| Formula | Space group | System | Functional | Volume [Å³ per atom] | lab value |
|---|---|---|---|---|---|
| At₂Bi₃LiO₄ | Amm2 | - | r2SCAN | 21.8 | - |
| AgLaPdPtAl2 | P2/m | 1 + 1 superlattice | r²SCAN+SOC | 19.4 | - |
| Co₂Nb₂TiW | I4mm | +3% biaxial strain in the (001) plane | HSE06 | 15.2 | - |
| Ni5HfO4(BO3)2 | Pnma | - | r²SCAN+U | 9.8 | volume = 9.78 Å³/atom (diffraction) |
| seleninyl fluoride (SeOF₂) | Pca2₁ | - | r²SCAN+rVV10 | 15.4 | volume = 16.44 Å³/atom (diffraction) |
| CsNa₂P | Fm-3m | - | PBEsol | 26.5 | - |
| ordered Ge₀.₂₅Sn₀.₁₂₅Si₀.₆₂₅ | Cm | - | HSE06 | 23.7 | - |
| In₃TaZr₄ | I4/mmm | - | r2SCAN | 21.5 | - |
| NbPt2Cu | P4/mmm | - | HSE06 | 14.9 | - |
| L12 MnPt₃ | - | - | HSE06 | 15.0 | volume = 14.80 Å³/atom (diffraction) |
| Li2HgMnBr6 | R3 | - | r²SCAN+U+rVV10 | 24.9 | - |
| AgAsFr₂S₄ | P-1 | - | r²SCAN+rVV10 | 30.7 | - |